Calculated properties

crystal  symmetry  theory  result  measured
CsRbGeOSeS  #12  HSE06  calculated lowest direct bandgap 3.75 eV; calculated band-gap energy (incl. SOC) 3.61 eV  -
SrLaVO₄  #9  r²SCAN  calculated lowest direct bandgap 0.50 eV  -
CsNbB₂O₆  #31  HSE06  calculated lowest direct bandgap 5.08 eV; calculated band-gap energy (incl. SOC) 4.81 eV  -
Fr₂CuMnS₄  #70  HSE06  calculated lowest direct bandgap 1.00 eV; calculated band-gap energy (incl. SOC) 0.83 eV  -
N2SeS2O2  C2/c  HSE06  calculated lowest direct bandgap 2.36 eV; calculated band-gap energy (incl. SOC) 2.32 eV  -
PbSnO₃  #148  HSE06  calculated lowest direct bandgap 4.23 eV  PbSnO3 (Fd-3m): band gap 2.8 eV (powder, UV-vis diffuse reflectance)
CuHfSnO₅  #9  r2SCAN+rVV10  calculated lowest direct bandgap 0.71 eV  -
La₂NiMnO₆  #225  HSE06  calculated lowest direct bandgap 3.39 eV  -
Mg₂HfSnN₄  #10  HSE06  calculated lowest direct bandgap 2.88 eV; calculated band-gap energy (incl. SOC) 2.81 eV; calculated direct gap E_g,dir with spin-orbit coupling included 2.84 eV  -
C₂₀H₁₄I₂N₄O₂  #2  HSE06  calculated lowest direct bandgap 3.29 eV; calculated band-gap energy (incl. SOC) 3.03 eV; calculated direct gap E_g,dir with spin-orbit coupling included 3.24 eV  -
Mg₂Ga₂Se₅  #164  r2SCAN+rVV10  calculated lowest direct bandgap 0.94 eV  -
EuHPO4  P21/c  HSE06  calculated lowest direct bandgap 2.98 eV  -
TcSeS  #216  HSE06  calculated lowest direct bandgap 0.97 eV; calculated band-gap energy (incl. SOC) 0.55 eV  -
BaSr₂SnCl₈  #47  r2SCAN+rVV10  calculated lowest direct bandgap 4.12 eV; calculated band-gap energy (incl. SOC) 3.93 eV  -
CaAl₂O₄  #146  r²SCAN  calculated lowest direct bandgap 3.62 eV  -
Li₃LaN₂  #164  HSE06  calculated lowest direct bandgap 2.35 eV  -